Calculated properties

MgLa₂CoCu (P4/mmm) by hybrid DFT (HSE06) (remark: doubtful: it includes the strain energy of another functional's geometry) => energy of formation 0.1 eV per atom
Sr₇CaMn₅Ti₃O₂₄ (Cm) by r2SCAN+U => energy of formation -2.9 eV per atom
Cs₂Zn₃PuF₁₂ (R3̄m) by DFT (r2SCAN) => energy of formation -3.0 eV per atom
Ba2AlGaSn2H2 (P3m1), 1 + 1 superlattice by PET-MAD-S 1.6 (machine-learned potential) => energy of formation -0.6 eV per atom
SrGa₂Ge₂ (P3̄m1) by r2SCAN+D3(BJ) (remark: doubtful: it includes the strain energy of another functional's geometry) => energy of formation -0.4 eV per atom
ZnGa₅O₈ (F4̄3m) by DFT (r2SCAN) => energy of formation -1.9 eV per atom
monoclinic barium orthotitanate by r2SCAN+U => energy of formation -3.3 eV per atom [experiment: formation enthalpy -2243 kJ/mol]
Ti₁₂PtIn₃ (P4/mmm) by DFT (r2SCAN) => energy of formation -0.3 eV per atom